First-principles data

formula  space group  measured  functional  result
Mn3Pt12In  P4/mmm  -  r²SCAN  magnetisation 0.66 T; spin polarisation at Fermi level 20 %
cobalt monoarsenide (CoAs)  Pnma, No. 62  -  r²SCAN  magnetisation 0.15 T; spin polarisation at Fermi level 48 %
TiCoCe2S5  Cmc2_1, No. 36  -  r²SCAN  magnetisation 0.13 T
Sc4AgAl  C2/m  -  r²SCAN  magnetisation 0.26 T; spin polarisation at Fermi level 28 %
Rh2Ni  Cmcm, No. 63  -  r²SCAN  magnetisation 0.67 T; spin polarisation at Fermi level 8 %
V5W4Cr  P4/mmm  -  r²SCAN  magnetisation 0.033 T; spin polarisation at Fermi level -16 %
PtY6Te2  P-62m, No. 189  -  r2SCAN+rVV10  magnetisation 0.098 T; spin polarisation at Fermi level -12 %
UInTlCl6  P-31c, No. 163  -  r2SCAN+U  magnetisation 0.073 T
EuH6S4O16  P-1, No. 2  -  r2SCAN+rVV10  magnetisation 0.26 T
Co3EuO6  C2/m, No. 12  -  r2SCAN+U  magnetisation 0.63 T; spin polarisation at Fermi level 96 %
OsNiBa2O6  Fm-3m, No. 225  OsNiBa2O6 (P-3m1): saturation moment per atom 0.071 μB (powder, 5 K, SQUID isothermal magnetization)  r²SCAN  magnetisation 0.36 T; spin polarisation at Fermi level 100 %
PuCe3Ca2N6  C2/m, No. 12  -  r²SCAN  magnetisation 0.37 T; spin polarisation at Fermi level 99 %
MnMgCsCl6  C2, No. 5  -  r2SCAN+U+rVV10  magnetisation 0.17 T
Ba4CuRe2O12  C2/m  -  r²SCAN  magnetisation 0.044 T
tungsten(V) oxide (W2O5)  Cmmm, No. 65  -  r2SCAN+U  magnetisation 0.25 T; spin polarisation at Fermi level 98 %
Zn20Ir2Ce  Fd-3m, No. 227  -  r²SCAN  magnetisation 0.028 T; spin polarisation at Fermi level 38 %
Mn7V6  R-3m, No. 166  -  r²SCAN  magnetisation 0.45 T; spin polarisation at Fermi level 17 %
Ni2FeHf3  Cmmm, No. 65  -  r²SCAN  magnetisation 0.17 T; spin polarisation at Fermi level -15 %
AlRuCrZr  F-43m, No. 216  -  r²SCAN  magnetisation 0.56 T
Pu2LiRb3Se6  C2/m, No. 12  -  r2SCAN+rVV10  magnetisation 0.26 T
Sc12Ni6Zn  Im-3  -  r²SCAN  magnetisation 0.083 T; spin polarisation at Fermi level -27 %
PtMnMgO6  P-31c, No. 163  -  r²SCAN  magnetisation 0.13 T; spin polarisation at Fermi level 100 %
Fe9Zr2Sc  R-3m, No. 166  -  r²SCAN  magnetisation 1.23 T; spin polarisation at Fermi level -32 %
CoFe8Y3  R-3m, No. 166  -  r²SCAN  magnetisation 1.18 T; spin polarisation at Fermi level -48 %